First-principles data

1. Mn3S4 (P-1): r2SCAN mean Bader charge (Mn) 1.29 e, mean Bader charge (S) -0.97 e
2. tetragonal SrTiN2(001) with an orthorhombic Pd3Te2(010) overlayer: r2SCAN+rVV10 with HSE06 band edges (remark: this method failed a lab check: a barrier's change between two metals on one substrate) electron barrier 0.957 eV, hole barrier 0.960 eV
3. TiSc2NiO6 (R3, No. 146): r2SCAN+U shear modulus 84.7 GPa, Young's modulus 221 GPa, Poisson ratio 0.30, density 4.47 g/cm³, hydrostatic bulk modulus 186 GPa, universal anisotropy index 0.09
4. SnTaF6 (Fm-3m): PET-OMat-S (machine-learned potential) lowest optical phonon at the zone centre (negative if imaginary) 33.42 cm⁻¹
5. Bi2Ti2ZrSc (I4mm, No. 107): PBEsol density of states within about 0.2 eV of the Fermi level 0.823 states/eV per atom, shear modulus (Hill average) 46.39 GPa, Young's modulus (Hill average) 120.8 GPa, elastic constant C11 134.9 GPa, elastic constant C12 80.72 GPa, elastic constant C13 80.23 GPa
6. Sc2TiNiIr2Al3 (Amm2): r2SCAN bulk modulus 148 GPa
7. CdAs2 (I4122, No. 98), (100)-plane biaxial strain: +0.8%: HSE06 lattice constant c 4.739 Å, density 5.672 g/cm³, mean distance to the nearest neighbour 2.532 Å, shortest distance from As to its first shell of neighbours 2.433 Å, longest distance from As to its first shell of neighbours 2.736 Å, strain normal to the (100) plane -1.006 %; vs lab value: unstrained CdAs2 (I4122): a = 7.954, c = 4.678 Å; unstrained CdAs2 (tetragonal, I4122): density 5.64 g/cm³
8. RbICl6 (C2/c, No. 15): r2SCAN+rVV10 bulk over shear modulus 1.82, longitudinal sound speed 2.90 km/s, transverse sound speed 1.63 km/s, mean sound speed 1.82 km/s, Debye temperature 178 K, minimum lattice thermal conductivity 0.37 W/(m K)
9. WLuO4Cl (P-1, No. 2), CB electrons: HSE06+SOC Seebeck coefficient at 600 K (doping 1e+18 per cm³) -659 μV/K, Seebeck coefficient at 600 K (doping 1e+19 per cm³) -461 μV/K, Seebeck coefficient at 600 K (doping 1e+20 per cm³) -268 μV/K, Seebeck coefficient at 600 K (doping 1e+21 per cm³) -111 μV/K
10. CuHf2As4 (P-4m2, No. 115): PBEsol formation energy -0.64 eV per atom
11. Mo2CaSrO8 (I-4m2, No. 119), (100)-oriented surface, outermost layer 2 O, subsurface SrCaMo2O4: r2SCAN surface energy 0.36 J/m²
12. Au7Ca3Ge4 (Imm2, No. 44): r2SCAN elastic constant (C44) 34.1 GPa, elastic constant (C55) 31.4 GPa, elastic constant (C66) 19.9 GPa
13. scheelite-type VScO4 (I41/a, No. 88), hole transport: r2SCAN+SOC highest power factor over relaxation time (300 K) 22 ×10¹⁰ W/(m K² s), highest power factor over relaxation time (600 K) 39 ×10¹⁰ W/(m K² s), highest power factor over relaxation time (900 K) 45 ×10¹⁰ W/(m K² s)
14. amorphous Ga2O3, Fe on Ga's site, mean over sites, Fermi level at the valence band's top, against bcc Fe and α-Ga: r2SCAN (remark: the same calculation in HSE06 failed its lab check; a learned potential made the glass; only 2 of 6 sites gave a value) formation energy (charge -2) 8.05 eV
15. hexagonal beryllium oxide (10-10) with a tetragonal CuMnAs(001) overlayer: r2SCAN+rVV10 with HSE06 band edges (remark: this method failed a lab check: a barrier's change between two metals on one substrate) electron barrier 4.62 eV, hole barrier 4.98 eV
16. Zn3AgBa (Fmm2, No. 42): r2SCAN (remark: metallic, and in good metals electrons carry most of the heat) bulk over shear modulus 4.74, longitudinal sound speed 3.11 km/s, transverse sound speed 1.26 km/s, mean sound speed 1.43 km/s, Debye temperature 151 K, minimum lattice thermal conductivity 0.39 W/(m K)
17. GeBi4Se7 (P-3m1, No. 164): r2SCAN+rVV10 lattice constant a 4.117 Å, lattice constant c 22.80 Å, density 7.252 g/cm³, mean distance to the nearest neighbour 2.865 Å
18. HgSr2O2Br2 (C2/m, No. 12): HSE06 theoretical band gap 4.59 eV
19. Ni5Co2Fe5 (C2/m, No. 12): PBEsol+DMFT largest lasting moment of a d shell in the paramagnet 2.051 μB, largest instantaneous moment of a d shell 2.487 μB
20. Pt5GeAs (P4/mmm, No. 123): r2SCAN field gradient Vzz (Ge) 1.33 ×10²¹ V/m², field gradient's asymmetry (Ge) 0.00, quadrupole coupling size (Ge) 6.32 MHz, highest NQR line (Ge) 1.05 MHz, field gradient Vzz (As) 1.91 ×10²¹ V/m², field gradient's asymmetry (As) 0.00
21. SnMnSe4 (C2/m, No. 12), neutral Sn monovacancy, supercell of 36 atoms: BEEF-vdW density of states within about 0.4 eV of the Fermi level 0.448 states/eV per atom, spin polarisation near the Fermi level 10.78 %, net spin moment of the cell 14.43 μB, largest spin moment on one atom 3.100 μB
22. TiAg2BaF8 (P2/m, No. 10): r2SCAN volume 15.7 Å³ per atom
23. Heusler GaCo2Fe, (001)-plane biaxial strain: +2.4%: HSE03 (remark: without LO-TO splitting) highest zone-center phonon 253 cm⁻¹
24. ordered Mg0.5Hg0.5Se (R3m, No. 160): HSE06+SOC undoped Seebeck coefficient (a, 600 K) -550 μV/K, undoped Seebeck coefficient (a, 900 K) -377 μV/K, undoped Seebeck coefficient (c, 600 K) -838 μV/K, undoped Seebeck coefficient (c, 900 K) -571 μV/K
25. AlBa3N3 (P63/m, No. 176), neutral Al monovacancy, 42-atom supercell, referenced to the pure elements: PBEsol formation energy 5.91 eV
26. Zn8Ni4Sr (I4/mmm, No. 139): r2SCAN bulk modulus 107 GPa
27. Cu4AuCa2As3 (P-4m2, No. 115), (001)-plane biaxial strain: +2.4%: optB88-vdW density of states within about 0.2 eV of the Fermi level 0.324 states/eV per atom
28. Pd4RhTi5 (P4/mmm, No. 123): r2SCAN formation energy -0.59 eV per atom
29. Bi2Sr2O2Se3 (C2/m, No. 12), hole transport: HSE06+SOC highest power factor over relaxation time (with a coefficient of at least 100 microvolt per K, 300 K) 7.6 ×10¹⁰ W/(m K² s)
30. L12 Ir3Ti, at 5 GPa: PBEsol (remark: without LO-TO splitting) highest zone-center phonon 227 cm⁻¹
31. FeON (I4/mmm, No. 139): r2SCAN mean Bader charge (Fe) 1.61 e, mean Bader charge (O) -1.30 e, mean Bader charge (N) -0.31 e
32. MgCu2GeTe4 (I-42m, No. 121), hole transport: r2SCAN+SOC (remark: The undoped crystal's own electrons and holes change the coefficient by 10 μV/K or more up to 10¹⁸ per cm³ at 300 K, up to 10¹⁹ at 600 K and up to 10²⁰ at 900 K, and the second set's often at heavier doping and lower temperature too. Those values hang on the gap, and on giving electrons and holes the same relaxation time. r2SCAN usually makes a gap too narrow. HSE06 gives these bands a gap of 0.71 eV) highest power factor over relaxation time (300 K) 5.0 ×10¹⁰ W/(m K² s), highest power factor over relaxation time (600 K) 18 ×10¹⁰ W/(m K² s), highest power factor over relaxation time (900 K) 36 ×10¹⁰ W/(m K² s)